DFT results

Crystal, Symmetry, lab value, Method, Result
intermetallic ZrV2Pd9, R-3m, -, r2SCAN, distance to the convex hull 5 meV atom⁻¹; atomisation energy per atom 4.79 eV per atom; electronic DOS g(E_F) 0.56 per eV per atom; unrenormalised electronic heat capacity coefficient 16.0 mJ/(mol K²); density ρ 10.55 g/cc
orthorhombic AlYO3, -, "heat capacity = 91.3 J/(mol K) (298 K, quoted from Aggarwal et al.)", "r2SCAN, harmonic, at constant volume", harmonic heat capacity C_V at 298 K (r2SCAN) 90.0 J/(mol K)